DFT results

At the r²SCAN level, La6Mg2Ag (C2/m) shows an E above hull of 74 meV per atom, an E_coh per atom of 3.37 eV/atom, a DOS at the Fermi level of 0.99 per eV per atom, a bare Sommerfeld coefficient of 21.06 mJ/(mol K²) and a density ρ of 5.61 g/cc.
At the r²SCAN level, Mg3ZrCu4 (R-3m) shows an E above hull of 65 meV per atom, an E_coh per atom of 3.38 eV/atom, a DOS at the Fermi level of 0.40 per eV per atom, a bare Sommerfeld coefficient of 7.60 mJ/(mol K²) and a density ρ of 5.51 g/cc.
At the r²SCAN level, Ba4MgIr3O12 (R-3m) shows an E above hull of 0.0 meV per atom, an E_coh per atom of 5.34 eV/atom, a DOS at the Fermi level of 0.51 per eV per atom, a bare Sommerfeld coefficient of 24.2 mJ/(mol K²), a density ρ of 8.04 g/cc and a ΔHf (incl. SOC) of -2.084 eV/atom.
At the r²SCAN level, LuNiSn (Pnma) shows an E above hull of 0.0 meV per atom, an E_coh per atom of 4.74 eV/atom, a DOS at the Fermi level of 0.45 per eV per atom, a bare Sommerfeld coefficient of 3.21 mJ/(mol K²), a density ρ of 10.16 g/cc and a ΔHf (incl. SOC) of -0.662 eV/atom.
At the r²SCAN level, YPtGe (Pnma) shows an E above hull of 0.0 meV per atom, an E_coh per atom of 5.79 eV/atom, a DOS at the Fermi level of 0.39 per eV per atom, a bare Sommerfeld coefficient of 2.76 mJ/(mol K²), a density ρ of 10.19 g/cc and a ΔHf (incl. SOC) of -1.221 eV/atom.
At the r²SCAN level, LaCoRuSi2 (I-4m2) shows an E above hull of 13 meV per atom, an E_coh per atom of 5.64 eV/atom, a DOS at the Fermi level of 0.56 per eV per atom, a bare Sommerfeld coefficient of 6.60 mJ/(mol K²) and a density ρ of 6.94 g/cc.
At the r²SCAN level, Ti4Mn2Ga3C3 (C2/c) shows an E above hull of 100 meV per atom, an E_coh per atom of 5.32 eV/atom, a DOS at the Fermi level of 0.40 per eV per atom, a bare Sommerfeld coefficient of 11.3 mJ/(mol K²) and a density ρ of 5.88 g/cc.
According to r²SCAN, Ir2GaB (Cmcm) has an E above hull of 37 meV per atom, an E_coh per atom of 6.15 eV/atom, a DOS at the Fermi level of 0.27 per eV per atom, a bare Sommerfeld coefficient of 2.52 mJ/(mol K²), a density ρ of 15.59 g/cc and a ΔHf (incl. SOC) of -0.301 eV/atom.
At the r²SCAN level, Sc4ZrRu (P4/mmm) shows an E above hull of 41 meV per atom, an E_coh per atom of 4.90 eV/atom, a DOS at the Fermi level of 0.91 per eV per atom, a bare Sommerfeld coefficient of 12.84 mJ/(mol K²) and a density ρ of 4.66 g/cc.
According to r2SCAN+rVV10, RbCd4As2P (R-3m) has an E above hull of 11 meV per atom, an E_coh per atom of 2.28 eV/atom, a DOS at the Fermi level of 0.02 per eV per atom, a bare Sommerfeld coefficient of 0.48 mJ/(mol K²) and a density ρ of 5.70 g/cc.
At the r²SCAN level, La2Ru2Al3 (C2/m) shows an E above hull of 29 meV per atom, an E_coh per atom of 5.03 eV/atom, a DOS at the Fermi level of 0.55 per eV per atom, a bare Sommerfeld coefficient of 9.03 mJ/(mol K²) and a density ρ of 6.40 g/cc.
According to r²SCAN, NbPt14Zn (P4/mmm) has an E above hull of 41 meV per atom, an E_coh per atom of 5.76 eV/atom, a DOS at the Fermi level of 1.04 per eV per atom, a bare Sommerfeld coefficient of 39.2 mJ/(mol K²), a density ρ of 19.65 g/cc and a ΔHf (incl. SOC) of -0.278 eV/atom.
According to r²SCAN, MgRh2Zn3Si2 (P3m1) has an E above hull of 5 meV per atom, an E_coh per atom of 3.79 eV/atom, a DOS at the Fermi level of 0.17 per eV per atom, a bare Sommerfeld coefficient of 3.12 mJ/(mol K²) and a density ρ of 6.73 g/cc.
At the r2SCAN+rVV10 level, TaBTe (R-3m) shows an E above hull of 70 meV per atom, an E_coh per atom of 6.26 eV/atom, a DOS at the Fermi level of 0.15 per eV per atom, a bare Sommerfeld coefficient of 1.08 mJ/(mol K²), a density ρ of 10.47 g/cc and a ΔHf (incl. SOC) of -0.541 eV/atom.
According to r²SCAN, TiPd (P4/mmm) has an E above hull of 9 meV per atom, an E_coh per atom of 4.94 eV/atom, a DOS at the Fermi level of 0.82 per eV per atom, a bare Sommerfeld coefficient of 3.84 mJ/(mol K²) and a density ρ of 8.30 g/cc.
At the r²SCAN level, Fe13Ge3 (Amm2) shows an E above hull of 57 meV per atom, an E_coh per atom of 4.53 eV/atom, a DOS at the Fermi level of 0.56 per eV per atom, a bare Sommerfeld coefficient of 21.1 mJ/(mol K²) and a density ρ of 8.02 g/cc.
According to r²SCAN, Mg3ZnGa (C2/m) has an E above hull of 58 meV per atom, an E_coh per atom of 1.98 eV/atom, a DOS at the Fermi level of 0.30 per eV per atom, a bare Sommerfeld coefficient of 3.55 mJ/(mol K²) and a density ρ of 3.53 g/cc.
At the r²SCAN level, Sc2ZrO (Cmmm) shows an E above hull of 40 meV per atom, an E_coh per atom of 5.72 eV/atom, a DOS at the Fermi level of 0.89 per eV per atom, a bare Sommerfeld coefficient of 8.40 mJ/(mol K²) and a density ρ of 4.65 g/cc.
At the r²SCAN level, Na2CoTe2F (P-3m1) shows an E above hull of 120 meV per atom, an E_coh per atom of 3.26 eV/atom, a DOS at the Fermi level of 0.15 per eV per atom, a bare Sommerfeld coefficient of 2.10 mJ/(mol K²), a density ρ of 5.21 g/cc and a ΔHf (incl. SOC) of -1.205 eV/atom.
According to r²SCAN, NiPt (Pmma) has an E above hull of 38 meV per atom, an E_coh per atom of 5.26 eV/atom, a DOS at the Fermi level of 0.86 per eV per atom, a bare Sommerfeld coefficient of 4.08 mJ/(mol K²), a density ρ of 16.01 g/cc and a ΔHf (incl. SOC) of -0.085 eV/atom. Experimentally, NiPt (P4/mmm) has a formation enthalpy of -19 kJ/mol, or -0.096 eV/atom (298 K, calorimetry). Experimentally, Pt0.5Ni0.5 (alloy, disordered fcc, Fm-3m) has a Sommerfeld coefficient of 12.81 mJ/(mol K²) (polycrystal, disordered, low-temperature specific heat).
According to r²SCAN, SrAg2Au (Cmcm) has an E above hull of 35 meV per atom, an E_coh per atom of 3.14 eV/atom, a DOS at the Fermi level of 0.31 per eV per atom, a bare Sommerfeld coefficient of 2.92 mJ/(mol K²), a density ρ of 9.02 g/cc and a ΔHf (incl. SOC) of -0.393 eV/atom.
According to r²SCAN, Ba4HfIr3O12 (R-3m) has an E above hull of 0.0 meV per atom, an E_coh per atom of 5.81 eV/atom, a DOS at the Fermi level of 0.32 per eV per atom, a bare Sommerfeld coefficient of 15.2 mJ/(mol K²), a density ρ of 8.84 g/cc and a ΔHf (incl. SOC) of -2.322 eV/atom.
According to r²SCAN, Sr2PdAuAl4 (Amm2) has an E above hull of 8 meV per atom, an E_coh per atom of 3.81 eV/atom, a DOS at the Fermi level of 0.42 per eV per atom, a bare Sommerfeld coefficient of 7.92 mJ/(mol K²), a density ρ of 5.34 g/cc and a ΔHf (incl. SOC) of -0.633 eV/atom.
At the r²SCAN level, CaNi4In2 (I4/mcm) shows an E above hull of 51 meV per atom, an E_coh per atom of 3.85 eV/atom, a DOS at the Fermi level of 0.70 per eV per atom, a bare Sommerfeld coefficient of 11.55 mJ/(mol K²) and a density ρ of 7.30 g/cc.